DFT results

According to GGA-PBEsol, pyrite FeS2 [Pa-3] (at 5 GPa) has a ν_VRH of 0.189, an aggregate compressional wave velocity VP of 8.839 km/s, a transverse elastic wave velocity in the polycrystal of 5.474 km/s and a θD from the mean sound velocity of 778.8 K. Experimentally, FeS2 (Pa-3) at ambient pressure has a Debye temperature of 645 K (calorimetric, from T^3 region of heat capacity). Experimentally, FeS2 (pyrite, Pa-3) at ambient pressure has a Poisson's ratio of 0.15, a longitudinal speed of sound of 8.1 km/s and a transverse speed of sound of 5.05 km/s (mean value for mineral).
According to r²SCAN, MgMnSi [P4/nmm] has an E_f of -0.2 eV per atom.
According to r2SCAN+rVV10, α-BiNbO₄ has a density ρ of 7.36 g/cc, a decomposition energy (negative if stable) of -36 meV atom⁻¹ and a cohesion energy of 5.81 eV per atom. In the lab, BiNbO4 (phase not stated) shows a density of 7.297 g/cm³ (from XRD lattice parameters).
At the r2SCAN+rVV10 level, Rb₄Pb₃Sn intermetallic [P-43n] shows a shear modulus of elasticity of 6 GPa and an E of 16 GPa.
According to DFT-LDA, the scandium gold oxide ScAuO₂ [P6₃/mmc] has an atomic volume of 13 A^3/atom.
According to GGA-PBE, ZrSiS [P4/nmm] has a calculated VBM–CBM gap of 0.0 eV. Experiment gives it a band gap of 0 eV (tetragonal layered, metallic, no gap).
At the WC level, LaAl₂ intermetallic [Fd-3m] (fixed CaAl₂ cell) shows a N(E) within ~0.2 eV of EF of 0.621 states/eV per atom.
According to GGA-PBEsol, inverse perovskite Sc₃InC (fixed Sc₃AlC cell) has an avg. NN distance rNN of 2.421 Å and a ⟨dNN⟩ (In site, 12-fold coordination) of 3.162 Å.
According to GGA-PBEsol, YMg₂Cd intermetallic [F-43m] has an E_f of -0.2 eV per atom.
At the r²SCAN level, Pt₃Pb₇ intermetallic [Im-3m] shows a density ρ of 13.28 g/cc, a cohesion energy of 3.83 eV per atom and a Fermi-level density of states of 0.592 per eV per atom.
At the r²SCAN level, ordered Cs₀.₅Li₀.₅F [C2/c] shows an atomic volume of 18 A^3/atom. Experiment gives it a volume of 17.88 Å³/atom (diffraction).
According to r2SCAN with spin-orbit coupling, W₂O₅Cl₂ [Cmm2] has a valley splitting at the valence band maximum (r2SCAN) of 4 meV.